When orthorhombic tin oxide Sn2O3 (space group Pmn2_1, orthorhombic) is calculated with r2SCAN+rVV10 (remark: without LO-TO splitting), the top zone-centre optical mode is 750 1/cm.
When rhombohedral GeSe (space group R3m, rhombohedral) is calculated with PBEsol (remark: without LO-TO splitting), the top zone-centre optical mode is 123 1/cm. When GeSe (gamma, hexagonal layered, P63mc) is measured, the highest zone-centre phonon is 269 cm⁻¹ (Raman spectroscopy).
We ran r2SCAN on cubic gallium indium nitride GaIn3N4 (space group P-43m, cubic) (remark: without LO-TO splitting) and found that its top zone-centre optical mode is 611 1/cm.
When monoclinic hafnium niobium nitride Hf5NbN6 (space group C2/m, monoclinic) is calculated with SevenNet-0 (machine-learned potential) (remark: without LO-TO splitting), the top zone-centre optical mode is 516 1/cm.
When OsO2 (space group P42/mnm) (at 5 GPa) is calculated with PET-OMAD-S (machine-learned potential) (remark: without LO-TO splitting), the top zone-centre optical mode is 753 1/cm. Experimentally, OsO2 (P42/mnm) at ambient pressure has a highest zone-centre phonon of 726 cm⁻¹ (single crystal, polarized Raman).
We ran PBEsol on Hf2ZrC3 (space group P-3m1) (remark: without LO-TO splitting) and found that its top zone-centre optical mode is 666 1/cm.
When orthorhombic yttrium scandium gallium nitride YSc2GaN4 (space group Cmmm, orthorhombic) is calculated with PBEsol (remark: without LO-TO splitting), the top zone-centre optical mode is 611 1/cm.
When CsCl-type RuZr is calculated with r2SCAN (remark: without LO-TO splitting), the top zone-centre optical mode is 188 1/cm.